At the r2SCAN level, defect chalcopyrite CdGa2Te4 shows a heat of formation of -0.5 eV atom⁻¹.

At the RPA@r2SCAN level, IrSi2 (Fm-3m) shows a heat of formation of -0.4 eV atom⁻¹.

According to r2SCAN+rVV10, CuI (C2/m) has a heat of formation of -0.2 eV atom⁻¹. Experiment gives CuI (F-43m) a formation enthalpy of -67.8 kJ/mol (298.15 K).

According to r2SCAN, Tl3InSb2Te2Se4 (P-3m1) has a heat of formation of -0.4 eV atom⁻¹.

According to PBEsol, PdIrNi2Ge2 (P-6m2) has a heat of formation of -0.2 eV atom⁻¹.

At the r2SCAN level, FeCoP (Pnma) shows a heat of formation of -0.4 eV atom⁻¹.

According to PBEsol, Co4Pd6Pt4Be (I4/mmm) has a heat of formation of -0.1 eV atom⁻¹.

At the r2SCAN level, MgGeN2 (I-42d) shows a heat of formation of -0.7 eV atom⁻¹.

At the r2SCAN level, LiBaLaTeS2 (Pnma) shows a heat of formation of -2.1 eV atom⁻¹.

At the r2SCAN level, CeTb2YN4 (P2/m) shows a heat of formation of -1.9 eV atom⁻¹.

At the HSE06 level, LiMgAg2Au3 (C2) shows a heat of formation of -0.2 eV atom⁻¹.

At the HSE06 level, PtCd5 (Cmmm) shows a heat of formation of -0.2 eV atom⁻¹.

At the PBEsol level, VHfTaC3 (P-3m1) shows a heat of formation of -0.7 eV atom⁻¹.

According to r2SCAN+rVV10, CdIn2SnBr6 (P4mm) has a heat of formation of -0.8 eV atom⁻¹.

According to SG4, Pb3S2Se (Immm) (remark: doubtful: it includes the strain energy of another functional's geometry) has a heat of formation of -0.5 eV atom⁻¹.

At the PET-MAD-S 1.6 (machine-learned potential) level, Sn2Si2Ge3C (Cmm2) shows a heat of formation of 0.3 eV atom⁻¹.

At the r2SCAN level, MnPd4Ag (C2/m) shows a heat of formation of -0.2 eV atom⁻¹.

At the PET-OMAD-S (machine-learned potential) level, Al2Se2Te (I41md) shows a heat of formation of -0.7 eV atom⁻¹.

At the PBEsol level, DyAlO3 (R-3c) shows a heat of formation of -3.4 eV atom⁻¹. As measured, DyAlO3 (perovskite, Pnma) has a formation enthalpy of -1794.6 kJ/mol (298 K).

At the r2SCAN level, KNbN2 (P212121) shows a heat of formation of -1.0 eV atom⁻¹.

At the r2SCAN level, MgSi8N10 (C2/m) shows a heat of formation of -1.0 eV atom⁻¹.

According to HSE06, epsilon-Bi2O3 has a heat of formation of -1.1 eV atom⁻¹. Measurements on Bi2O3 (monoclinic, P21/c) find a formation enthalpy of -1.19 eV/atom (298 K).

According to r2SCAN+U+rVV10, CsTlMoBr6 (P-31c) has a heat of formation of -1.0 eV atom⁻¹.

At the BEEF-vdW level, Ca2Pd12AgTl (Cmme) shows a heat of formation of -0.3 eV atom⁻¹.

According to r2SCAN+U, Ag2Co2F7 (I4_1/amd) has a heat of formation of -1.9 eV atom⁻¹.

According to r2SCAN, HfCu2Zn2 (Pmmn) has a heat of formation of -0.1 eV atom⁻¹.

At the r2SCAN level, Li2SrIrF8 (P-1) shows a heat of formation of -2.8 eV atom⁻¹.

At the r2SCAN level, Y2HgOsO8 (Cmmm) shows a heat of formation of -2.1 eV atom⁻¹.

According to LDA, Cr2CuC (Pmmn) (remark: doubtful: it includes the strain energy of another functional's geometry) has a heat of formation of 0.1 eV atom⁻¹.

At the r2SCAN level, UPu6O12 (R-3) shows a heat of formation of -3.6 eV atom⁻¹.

At the r2SCAN+D3 level, C15 GdIr2 shows a heat of formation of -0.8 eV atom⁻¹. Experimentally, it has a formation enthalpy of -210 kJ/mol (powder, direct synthesis calorimetry).

According to r2SCAN, Cr3MnGa2 (P4mm) has a heat of formation of -0.1 eV atom⁻¹.